## hcp lutecium
AM05 results
N(E) within ~0.2 eV of E_F: 1.633 states/eV per atom
average Fermi velocity: 3.057 10⁵ m/s

## Y3ThC4Cl4 (Cm)
r2SCAN+rVV10 results
crystal density: 4.71 g/cm^3
E_hull (compound itself excluded from the hull): 34 meV atom⁻¹
cohesive energy per atom: 6.13 eV per atom
electronic DOS g(E_F): 0.24 per eV per atom

## soda niter (NaNO3)
DFT-LDA results
remark: doubtful
orientationally averaged effective hole mass (harmonic average): 5.975 mₑ

## Sn3O4 (tritin tetraoxide) (P21/c)
DD-RSH-CAM with spin-orbit coupling results
computed VBM–CBM gap: 2.84 eV
experiment: Sn3O4 (P21/c): band gap 2.61 eV (nanostructure, diffuse reflectance)

## PbBr2 (lead dibromide) (P-3m1)
r2SCAN meta-GGA results
electron effective mass in the lightest direction: 0.34 mₑ
largest principal value of the conduction-band effective mass tensor: 1.34 mₑ
electron density-of-states effective mass: 0.51 mₑ
energy separation to the next conduction band at the CBM: 1.57 eV
minimum CB to CB+1 separation ΔE_min around the CBM: 1.47 eV
smallest principal effective mass of holes: 0.94 mₑ

## RuFe3Si4 (R3), -1% biaxial strain in the (0001) plane
PET-OMat-S (machine-learned potential) results
lowest optical phonon frequency at Γ (imaginary shown as negative): 185.5 1/cm

## GeSiC2 (P-4m2)
PET-OMAD-S (machine-learned potential) results
C44: 201.1 GPa
polycrystalline Poisson's ratio ν (Hill average): 0.183
Vickers hardness predicted by an empirical model: 23.74 GPa
v_L (polycrystal): 9.312 km/s
polycrystalline transverse sound velocity: 5.803 km/s
Debye temperature from elastic constants: 853.7 K

## ScInN2 (P4/mmm), O substituting for N (next to 2 In and 4 Sc), 1 in 16
DFT (PBEsol) results
remark: doubtful
total magnetization of the cell: 0.256 Bohr magnetons
maximum local spin moment: 0.020 Bohr magnetons

## LiAl4B3 (P-3m1)
r2SCAN meta-GGA results
E_form: -0.04 eV per atom

## KMoF6 (Immm)
r2SCAN+U results
remark: the magnetic order is undecided
maximum local magnetic moment: 0.53 Bohr magnetons
saturation magnetization: 0.06 T
energy of the lowest non-ferromagnetic order relative to the ferromagnetic state: 0.0 meV per magnetic atom

## ZrNCl (R-3m), at 6 GPa
PBE+D3(BJ) results
computed smallest valence-to-conduction band gap at the same k-point: 2.200 eV
experiment: ZrNCl (R-3m) at ambient pressure: smallest direct gap 3.4 eV (at an unstated temperature, by optical absorption)

## Lu3YTeSe5 (Cm)
HSE06 hybrid DFT results
computed VBM–CBM gap: 1.02 eV

## cubic calcium difluoride
DFT (PBEsol) results
lowest optical phonon frequency at Γ (imaginary shown as negative): 252.9 1/cm
direction-averaged lattice contribution to the thermal conductivity at 300 K: 9.376 W m-1 K-1
directionally averaged lattice thermal conductivity at 300 K without isotope scattering: 9.421 W m-1 K-1
experiment: thermal conductivity 9.7 W/(m K)

## LiBO2 (I-42d), +0.75% biaxial strain in the (001) plane
DFT (PBEsol) results
volume per atom: 7.2 Å3/atom
experiment: unstrained LiBO2 (P21/c): volume 9.26 Å³/atom (diffraction)

## Li3FeNbO5 (C2/c)
r2SCAN+U results
remark: the magnetic order is undecided
maximum local magnetic moment: 3.47 Bohr magnetons
saturation magnetization: 0.50 T
energy of the lowest non-ferromagnetic order relative to the ferromagnetic state: 0.0 meV per magnetic atom

## SiWO5 (I4mm)
DFT (PBEsol) results
computed VBM–CBM gap: 1.42 eV

## Hf2TaC3 (P-3m1)
DFT (PBEsol) results
unit-cell edge length a: 3.213 angstrom
c-axis lattice parameter: 7.883 angstrom
crystal density: 13.52 g/cm^3
mean nearest-neighbour distance: 2.260 angstrom

## SrAgTeF (P4/nmm), constrained to the BaAgTeF lattice
DFT-LDA results
CBM effective mass: 0.17 mₑ

## PbCdSeS (I-4m2)
r2SCAN meta-GGA results
volume per atom: 24.9 Å3/atom

## Ta6Ni7Ga6 (P-4m2)
DFT (PBE) results
E_form: -0.32 eV per atom

## BaMg2Pd (Cmcm)
r2SCAN meta-GGA results
crystal density: 4.43 g/cm^3
E_hull (compound itself excluded from the hull): -24 meV atom⁻¹
cohesive energy per atom: 2.82 eV per atom
electronic DOS g(E_F): 0.60 per eV per atom

## LiZnSb (lithium zinc antimonide) (F-43m)
QSGW results
minimum direct band gap (QSGW): 1.92 eV

## CsPbF3 (caesium lead fluoride) (Amm2)
r2SCAN+rVV10 results
bulk modulus: 34 GPa

## KGeBrCl2 (Pnma)
r2SCAN meta-GGA results
volume per atom: 30.4 Å3/atom

## Na2Ni(SO4)F2 (C2/m)
r2SCAN meta-GGA results
crystal density: 3.20 g/cm^3
E_hull (compound itself excluded from the hull): 42 meV atom⁻¹
cohesive energy per atom: 4.31 eV per atom

## MgZr2I4Cl2 (P-3m1), temperature: 300
Boltzmann equation in PET-MAD, on a structure that the potential relaxed and DFT didn't results
mean lattice thermal conductivity κ_L at 300 K (BTE, machine learning potential): 6.47 W m-1 K-1
Tr(κ_L)/3 of the isotope-pure crystal at 300 K from the phonon Boltzmann equation with an ML interatomic potential: 6.52 W m-1 K-1
four-phonon scattering fraction for heat-carrying phonons at 300 K (BTE, MLIP): 7 %
MFP below which phonons contribute 50% of κ_lat at 300 K (ML potential, BTE): 43.0 nm

## Pt5InP (P4/mmm)
r2SCAN meta-GGA results
volume per atom: 15.8 Å3/atom

## K4ZnAs2 (R-3m), +1% biaxial strain parallel to (0001)
DFT-LDA results
volume per atom: 34.1 Å3/atom
experiment: unstrained K4ZnAs2 (R-3m): volume 36.67 Å³/atom (293 K, diffraction)

## CaIr2Ge2 (I4/mmm)
r2SCAN meta-GGA results
phonon-limited resistivity at 300 K along the most conductive direction (r2SCAN): 10.76 μΩ cm

## MgNbRh2 (Fm-3m)
r2SCAN meta-GGA results
crystal density: 8.76 g/cm^3
cohesive energy per atom: 5.29 eV per atom
electronic DOS g(E_F): 0.77 per eV per atom

## NbTaC2 (P4/nmm), constrained to the HfTaC2 lattice
DFT (PBEsol) results
mean nearest-neighbour distance: 2.245 angstrom
average distance from the Nb site to its 6 nearest neighbors: 2.263 angstrom

## La2MgZrO6 (P21/c)
DFT (PBEsol) results
total magnetic moment per atom: 0.00 μB/atom